Task: give the experimental result for Ag2H3C6SClO4 (P21/c, 68 atoms per cell, 295 K, diffraction).
Answer: conventional cell volume 853.2 Å³, or 12.55 Å³ per atom

Q: What conventional cell volume has been measured for LiCoPO4 (Pnma, Z = 4, 243 K, diffraction)?
A: 284.3 Å³, or 10.15 Å³ per atom.

Task: give the experimental result for Na (bcc, Im-3m, 2 atoms per cell, equilibrium value at absolute zero).
Answer: conventional cell volume 76.23 Å³, or 38.11 Å³ per atom

Q: What conventional cell volume has been measured for Na2CuH4S2O10 (P21/c, Z = 2, diffraction)?
A: 384.9 Å³, or 10.13 Å³ per atom.

Task: give the experimental result for H8C5O3 (C2/c, Z = 4, 100 K, diffraction).
Answer: conventional cell volume 557.6 Å³, or 8.71 Å³ per atom

Task: give the experimental result for Co3O4 (spinel, Fd-3m, 56 atoms per cell, neutron diffraction).
Answer: conventional cell volume 524.6 Å³, or 9.37 Å³ per atom

Task: give the experimental result for La(MnGe)2 (I4/mmm, 10 atoms per cell).
Answer: conventional cell volume 194.3 Å³, or 19.43 Å³ per atom

Task: give the experimental result for NiGe2 (Cmce, Z = 8).
Answer: conventional cell volume 359.6 Å³, or 14.98 Å³ per atom

Q: What conventional cell volume has been measured for Si3N4 (β, P63/m, Z = 2)?
A: 145.9 Å³, or 10.42 Å³ per atom.

Task: give the experimental result for EuBPd3 (Pm-3m, 5 atoms per cell, diffraction).
Answer: conventional cell volume 73.88 Å³, or 14.78 Å³ per atom

Task: give the experimental result for H7C5N3 (P42bc, 120 atoms per cell, 200 K, diffraction).
Answer: conventional cell volume 1059 Å³, or 8.83 Å³ per atom

Task: give the experimental result for Cs6K3GaSb4 (P63/mmc, 28 atoms per cell, diffraction).
Answer: conventional cell volume 1199 Å³, or 42.82 Å³ per atom